1. hexagonal Cu2Au3Zn3 intermetallic (space group P-62m, #189): DFT-r2SCAN average volume per atom 15.3 A^3/atom
2. Cu3ReCl2F6 (space group C2/m): r2SCAN+rVV10 average volume per atom 14.8 A^3/atom
3. Mg2Ni4ZnGe3 (space group P-4m2): DFT-r2SCAN average volume per atom 14.6 A^3/atom
4. B2Cl3I3 (space group P-6), at 1 GPa: rev-vdW-DF2 average volume per atom 30.9 A^3/atom
5. tetragonal rubidium lithium uranium selenide RbLiU2Se5 (space group I4/mcm, #140): r2SCAN+rVV10 average volume per atom 25.8 A^3/atom
6. tetragonal rubidium thallium indium bromide RbTlIn2Br8 (space group I-4, #82): r2SCAN+rVV10 average volume per atom 35.6 A^3/atom
7. tetragonal niobium chromium copper boride Nb4CrCuB4 (space group P4/m, #83): rev-vdW-DF2 average volume per atom 11.4 A^3/atom
8. tetragonal V5RuGa2 intermetallic (space group P-4m2, #115): optB86b-vdW average volume per atom 13.3 A^3/atom
9. tetragonal sodium lanthanum zirconium oxide NaLaZr2O6 (space group P4/mmm, #123): SevenNet-l3i5 (machine-learned potential) average volume per atom 14.4 A^3/atom
10. tetragonal NiPt2 intermetallic (space group I4_1/amd, #141): DFT-r2SCAN average volume per atom 13.9 A^3/atom
11. GaAlAs2 (space group P3m1): MACE-MPA-0 (machine-learned potential) average volume per atom 23.6 A^3/atom
12. tetragonal Rh3Zn2In intermetallic (space group P4/mmm, #123): PET-OMat-S (machine-learned potential) average volume per atom 14.8 A^3/atom
13. tetragonal CO2 (space group P4_2/mnm, #136), at a pressure of 2 GPa: PET-MAD-S 1.6+D3(BJ) (machine-learned potential) average volume per atom 12.3 A^3/atom [observed: CO2 (Pa-3) at ambient pressure: volume = 14.82 Å³/atom (150 K, diffraction)]
14. Ti5RhIr6 (space group Immm): DFT-r2SCAN average volume per atom 14.7 A^3/atom
15. monoclinic AgZnAsS3 (space group Cc, #9): DFT-r2SCAN average volume per atom 21.0 A^3/atom
16. tetragonal VPt intermetallic (space group P4/mmm, #123): DFT-PBEsol average volume per atom 13.7 A^3/atom [observed: volume = 14.08 Å³/atom (diffraction)]
17. D022 VNi3 (space group I4/mmm), +1.5% biaxial strain in the (001) plane: DFT-r2SCAN average volume per atom 11.0 A^3/atom [observed: unstrained VNi3 (I4/mmm): volume = 11.31 Å³/atom (diffraction)]
18. hexagonal NbWMn4 intermetallic (space group P6_3mc, #186): DFT-r2SCAN average volume per atom 14.0 A^3/atom
19. cubic magnesium gallium oxide Mg3GaO (space group Pm-3m, #221): vdW-DF2 average volume per atom 16.1 A^3/atom
20. Y3Sc2Al2N7 (space group R-3m): r2SCAN+D3(BJ)-ATM average volume per atom 11.8 A^3/atom
21. triclinic lithium rhodium oxide Li6Rh2O7 (space group P-1, #2): DFT-r2SCAN average volume per atom 9.3 A^3/atom
22. monoclinic zirconium niobium nitride ZrNbN2 (space group C2/m, #12): SevenNet-0 (machine-learned potential) average volume per atom 11.8 A^3/atom
23. rhombohedral silver telluride AgTe3 (space group R-3m, #166): r2SCAN+rVV10 average volume per atom 27.7 A^3/atom [observed: AgTe3 (R3m): volume = 28.44 Å³/atom (diffraction)]
24. orthorhombic TaNi2Ir intermetallic (space group Cmcm, #63): DFT-r2SCAN average volume per atom 13.0 A^3/atom